Calculated properties

Zn2AuInTe4 in I-4 was studied in r²SCAN, where its elastic shear modulus equals 20 GPa and its E equals 54 GPa.
Within r²SCAN, LaRhIrO6 in P-31c is found to have an elastic shear modulus of 45.2 GPa, an E of 123 GPa, a Poisson's coefficient ν of 0.36, a D_calc of 7.24 g/cm3, a modulus of hydrostatic compression of 144 GPa and a universal anisotropy factor AU of 0.68.
Within r²SCAN, YVFe11 in Imm2 is found to have an elastic shear modulus of 79 GPa and an E of 199 GPa.
Cu4AgSn in F-43m was studied in r²SCAN, where its elastic shear modulus equals 34.4 GPa, its E equals 94.4 GPa, its Poisson's coefficient ν equals 0.37, its D_calc equals 9.38 g/cm3, its modulus of hydrostatic compression equals 124 GPa and its universal anisotropy factor AU equals 0.17.
Within r²SCAN, ZrMnP in Pnma is found to have an elastic shear modulus of 111 GPa, an E of 271 GPa, a Poisson's coefficient ν of 0.22, a D_calc of 6.62 g/cm3, a modulus of hydrostatic compression of 159 GPa and a universal anisotropy factor AU of 0.25.
Ni2MnSbO6 in P1 was studied in r²SCAN+U, where its elastic shear modulus equals 86.8 GPa, its E equals 226 GPa, its Poisson's coefficient ν equals 0.30, its D_calc equals 6.16 g/cm3, its modulus of hydrostatic compression equals 186 GPa and its universal anisotropy factor AU equals 0.13.
Within r²SCAN+rVV10, Sr4Cd2As2Se3 in P63/mmc is found to have an elastic shear modulus of 31 GPa and an E of 77 GPa.
Ca(VO)2(PO4)2 in Fdd2 was studied in r²SCAN+U, where its elastic shear modulus equals 73.9 GPa, its E equals 185 GPa, its Poisson's coefficient ν equals 0.25, its D_calc equals 3.63 g/cm3, its modulus of hydrostatic compression equals 121 GPa and its universal anisotropy factor AU equals 0.35.
Within r²SCAN, Mg4NiIrIn2 in P-6m2 is found to have an elastic shear modulus of 29.9 GPa, an E of 80.0 GPa, a Poisson's coefficient ν of 0.34, a D_calc of 6.35 g/cm3, a modulus of hydrostatic compression of 79.9 GPa and a universal anisotropy factor AU of 0.58.
TaFeRuGe in F-43m was studied in r²SCAN, where its elastic shear modulus equals 69.7 GPa, its E equals 189 GPa, its Poisson's coefficient ν equals 0.36, its D_calc equals 12.2 g/cm3, its modulus of hydrostatic compression equals 223 GPa and its universal anisotropy factor AU equals 0.78.
Within r²SCAN, Ba2AlNbO6 in P63mc is found to have an elastic shear modulus of 80 GPa and an E of 198 GPa.
ordered Sr0.5Ca0.5Ir2 in F-43m was studied in r²SCAN, where its elastic shear modulus equals 63.1 GPa, its E equals 168 GPa, its Poisson's coefficient ν equals 0.33, its D_calc equals 13.5 g/cm3, its modulus of hydrostatic compression equals 169 GPa and its universal anisotropy factor AU equals 0.14.
Within r²SCAN, CaPdAl6 in P4/mmm is found to have an elastic shear modulus of 42.1 GPa, an E of 108 GPa, a Poisson's coefficient ν of 0.28, a D_calc of 3.32 g/cm3, a modulus of hydrostatic compression of 80.8 GPa and a universal anisotropy factor AU of 0.39.
When Ta6Fe7 (R-3m) is measured, the Young's modulus is 269 GPa (nanoindentation). Within r²SCAN, mu-Ta6Fe7 is found to have an elastic shear modulus of 103 GPa and an E of 261 GPa.
When WSb2O6 (tungstibite, P21212) is measured, the density is 6.9 g/cm³ (single crystal). WSb2O6 in P21 was studied in r²SCAN, where its elastic shear modulus equals 36.2 GPa, its E equals 89.0 GPa, its Poisson's coefficient ν equals 0.23, its D_calc equals 6.77 g/cm3, its modulus of hydrostatic compression equals 53.9 GPa and its universal anisotropy factor AU equals 0.51.
Within r²SCAN+rVV10, ZnInGaTe2S2 in P1 is found to have an elastic shear modulus of 21.0 GPa, an E of 53.6 GPa, a Poisson's coefficient ν of 0.27, a D_calc of 4.98 g/cm3, a modulus of hydrostatic compression of 38.3 GPa and a universal anisotropy factor AU of 1.5.